Calculations on BaZnOS (space group Cmcm) with r²SCAN yield an energy of formation of -2.05 eV per atom.

Calculations on Cs₂MoO₂F₄ (space group Cm) with DD-r2SCANH with spin-orbit coupling yield a calculated band gap of 7.60 eV.

Calculations on NaCl-type BaS (ε_biax = +0.75% in the (111) plane) with GLLB-SC yield a calculated band gap of 4.54 eV. Experiment gives unstrained BaS (NaCl type, Fm-3m) a band gap of 3.81 eV (single crystal, 2 K, indirect, X conduction band to Gamma valence band).

Calculations on Th₂SnTe (space group Fm3̄m) with r2SCAN+rVV10 yield a density of 10.21 g/cm³, an energy above competing phases of 123 meV/atom, a cohesive energy of 5.54 eV/atom and a states at Fermi level of 0.59 per eV per atom.

With r2SCAN+rVV10, we obtain for RbMn₄AsSe₃ (space group I4mm) an energy of formation of -0.85 eV per atom.

With LDA, we obtain for C11b Hf₂Cu(110) (8.8 Å thin film) a surface energy of 2.22 J/m².

With r²SCAN, we obtain for PtHfO4 (space group Cmmm) an energy above competing phases of 54 meV/atom.

Calculations on RbInSe₂ (space group R3̄m) with PBEsol yield a calculated band gap of 1.04 eV.

With r2SCAN with spin-orbit coupling in second variation, we obtain for Cs₂NaFeF₆ (space group Fm3̄m) an orbital moment of the most magnetic atom in r2SCAN of 0.010 μB.

Calculations on LiCoTiNbO₆ (space group R3) with r2SCAN+U yield a largest atomic moment of 2.57 μB, a magnetisation of 0.00 T and a lead of parallel spins over the best other order of -2 meV per magnetic atom.

With PBEsol, we obtain for AlAsO₄ (space group Cmcm) a calculated band gap of 2.92 eV.

Calculations on monoclinic N₂O₄ (space group P2₁/c) with r2SCAN+D4 yield a volume of 12.7 Å³ per atom. Measurements on N2O4 (P21/c) find a volume of 13.54 Å³/atom (228 K, diffraction).

With r2SCAN+rVV10, we obtain for Na₅BaPbBi (space group R3m) a net moment of 0.00 μB per atom.

With r²SCAN, we obtain for K₂ZrF₆ (space group C2/c) a density of 3.64 g/cm³, an energy above competing phases of -12 meV/atom and a cohesive energy of 5.10 eV/atom. When K2ZrF6 (C2/c) is measured, the density is 3.58 g/cm³ (monoclinic).

Calculations on NaMn₂O₄ (space group C2/m) (double counting: following, kelvin: 600) with PBEsol+DMFT at 600 K, paramagnetic yield a paramagnet's gap by DMFT of 1.6 eV, a paramagnet's largest lasting local moment along one axis by DMFT of 4.8 μB and a largest instantaneous local moment along one axis by DMFT of 4.79 μB.

Calculations on LiZr₂RhIn₂ (space group P4/mmm) with r²SCAN yield an energy of formation of -0.50 eV per atom.